DFT (PBE) predicts that Na2PtO2 (Immm) has a shear elastic modulus of 27 GPa and an elastic modulus (E) of 73 GPa.
PET-OMat-S (machine-learned potential) predicts that wurtzite BeS (P63mc, No. 186) has an atomic volume of 14.5 Å3/atom.
DFT-LDA predicts that AuCu3-type YIn3 (biaxial ε∥ = +0.5%, (001) plane) has an atomic volume of 23.2 Å3/atom. As measured, unstrained YIn3 (Pm-3m) has a volume of 24.33 Å³/atom (diffraction).
LAK predicts that Mg5Cd (P-62m, No. 189) has an average DOS within approximately ±0.4 eV of the Fermi level of 0.294 states/eV per atom.